Ba₂CaAl (P4mm, No. 99), lattice parameters set to Sr₂CaAl values
functional: HSE06
computed band-gap energy: 0.00 eV

C₂Cl₄N₃P (Cmcm, No. 63), -0.5% (001) biaxial strain
functional: M06-2X
computed lowest direct bandgap: 7.555 eV

TaVMn (Cmcm), neutral Ta vacancy, Ta-rich
functional: r²SCAN
remark: ends as Mn on Ta's site beside a vacancy of Mn
formation energy without structural relaxation: 4.76 eV

NdMg₁₂ (I4/mmm, No. 139)
functional: r²SCAN
spectral width of the hyperbolic regime: 0.00 eV
interband ε2 averaged over 800–2500 nm: 59

MoNi₅ (Cmmm, No. 65)
functional: PET-OMAD-S (machine-learned potential)
lowest zone-center optical phonon frequency (negative if imaginary): 173.3 cm-1

La2PtAg3 (Pmm2)
functional: r²SCAN
L* value: 75
CIE 1976 a* coordinate: 2
CIELAB b*: 6
C* (CIELAB color): 7

bixbyite indium sesquioxide (Ia3̄, No. 206), carriers: electrons, level: amset, length: 16, thickness: 5, oxide: 1, gates: 2, supply: 0.7, off: -8
functional: DEVSIM, from AMSET on r2SCAN's bands
NMOS drive current: 1178 μA/μm

CsNpTe₂ (R3̄m, No. 166)
functional: r2SCAN+rVV10
volume: 41.1 Å³ per atom

magnesium amidoborane monoammoniate (100) (P2₁/c, No. 14), terminated by a half-occupied layer of H, with N beneath
functional: r2SCAN+rVV10
H surface-atom displacement along the outward normal, referenced to the slab center: 0.22 Å

Sb₈Se₃S₉ (P1̄, No. 2), sulfur antisite on the antimony site, 2i, frac. coords. 0.36 0.17 0.47, growth conditions minimizing the defect's E_form
functional: r2SCAN+rVV10 with HSE06 band edges
formation energy (EF = Eg/2): 0.72 eV

SrIrF6·2H2O (P21/c)
functional: r²SCAN
pressure derivative of the band gap: 8.7 meV/GPa
computed ∂Eg/∂(ln V): -0.21 eV
computed direct-gap volume deformation potential aV: -0.21 eV
logarithmic volume derivative of the magnetic moment: 0.03
inverse volume compressibility: 24.5 GPa

NiAs-type MgSe (P63/mmc), -0.75% biaxial strain in the (0001) plane
functional: HSE06
volume: 20.1 Å³ per atom

BaGdF5 (C2/c)
functional: r²SCAN
volume: 15.4 Å³ per atom

GeB₂O₃F₂ (P31m, No. 157)
functional: r2SCAN+rVV10
B/G ratio: 1.27
compressional wave velocity: 6.32 km/s
transverse speed of sound: 3.92 km/s
average speed of sound: 4.32 km/s
characteristic Debye temperature Θ: 605 K
κL,min: 1.7 W m⁻¹ K⁻¹

Mg2Co3Ni (R-3m)
functional: r²SCAN
real relative permittivity (n² − k²) at 633 nm: -11
dielectric loss factor ε″ at 633 nm wavelength: 16

Ag2BeGeO4 (I-4)
functional: r²SCAN
K0: 130 GPa

YTaRhIrSb2 (I212121), (103) surface
functional: r²SCAN
specific surface energy: 1.70 J m-2

oxygen (P4₂/mnm, No. 136), P = 1.5 GPa
functional: rVV10
total magnetic moment per atom: 1.00 μB/atom

BaPtSn₂Si (I4mm, No. 107)
functional: PET-OMat-S (machine-learned potential)
remark: without LO-TO splitting
top zone-centre optical mode: 311 cm-1

NaDyPd₆O₈ (Pm3̄, No. 200)
functional: r²SCAN
ε2^inter(3 eV): 9.8
ε2^inter(5 eV): 3.1

tungsten dioxide (P4₂/mnm, No. 136)
functional: r2SCAN+U
remark: One compound that might be among its lowest competing phases, W8O21 (from the Materials Project, space group Pbam, with 116 atoms in its primitive cell), went uncalculated, so the energy above the hull may be too low
E above hull: 0.0 meV/atom

Zn₃Sb₂(NH₃)₁₂S₈·2NH₃ (P1̄, No. 2)
functional: r2SCAN+rVV10
elastic modulus c24: 0.4 GPa
elastic modulus c25: 0.6 GPa
elastic modulus c26: -3.9 GPa
elastic modulus c34: 0.8 GPa
elastic modulus c35: 3.6 GPa
elastic modulus c36: -1.8 GPa

Na₂Cd₂TeO₆ (C2/m, No. 12)
functional: r²SCAN
E above hull: 26 meV/atom
E_coh per atom: 3.62 eV per atom
calculated density: 5.46 g/cm3
heat of formation with spin-orbit effects included: -1.466 eV per atom

PdCu₄Ga (P3̄m1, No. 164)
functional: r²SCAN
unscreened plasma frequency: 7.46 eV
root mean square (RMS) electron velocity on the Fermi surface: 9.18 ×10⁵ m/s
resistivity–mean free path product (ρλ): 8.33 ×10⁻¹⁶ Ω m²
plasma frequency along the direction where it is lowest: 7.39 eV
maximum Drude plasma frequency: 7.49 eV
resistivity scaling figure of merit ρλ for the best axis: 8.11 ×10⁻¹⁶ Ω m²

SrLa₅Sb₆ (C2/m, No. 12)
functional: r2SCAN+rVV10
formation energy per atom: -1.42 eV per atom

Cu₂CdSiTe₂Se₂ (Fmm2, No. 42), tellurium monovacancy, growth conditions most conducive to defect formation
functional: r2SCAN+rVV10 with HSE06 band edges
formation energy (charge +2, Fermi level at VBM): 2.27 eV
formation energy (charge +1, Fermi level at VBM): 2.68 eV
formation energy (charge 0, Fermi level at VBM): 1.86 eV
formation energy (charge -2, Fermi level at VBM): 3.93 eV
formation energy (charge -3, Fermi level at VBM): 6.05 eV

Sb₂SiTe₄ (R3̄m, No. 166)
functional: r2SCAN+D4
formation energy per atom: -0.01 eV per atom

Cu₄Au (C2/m, No. 12)
functional: r²SCAN
bare conduction-electron plasma energy Ep: 7.89 eV
minimum principal-axis bare plasma energy ħω_p,min: 7.21 eV
plasmonic figure of merit −ε′/ε″ at 633 nm: 1.1
fraction of incident sunlight absorbed by an opaque specimen: 21 %
visible light transmission (VLT) through a 10 nm film: 39 %
spectral width of the hyperbolic regime: 0.00 eV

LiSr₃Sn (Cmcm, No. 63)
functional: r2SCAN+rVV10
total magnetic moment per atom: 0.00 μB/atom

gamma-magnesium silver antimonide
functional: r2SCAN + spin-orbit coupling
r2SCAN+SOC band gap: 0.50 eV
measured: MgAgSb (I-4c2): band gap = 0.16 eV (estimate from experiment)

SrNp2F11 (Ibam)
functional: r²SCAN
computed band-gap energy: 0.00 eV

MnGa (P213)
functional: r2SCAN+rVV10
volume: 14.3 Å³ per atom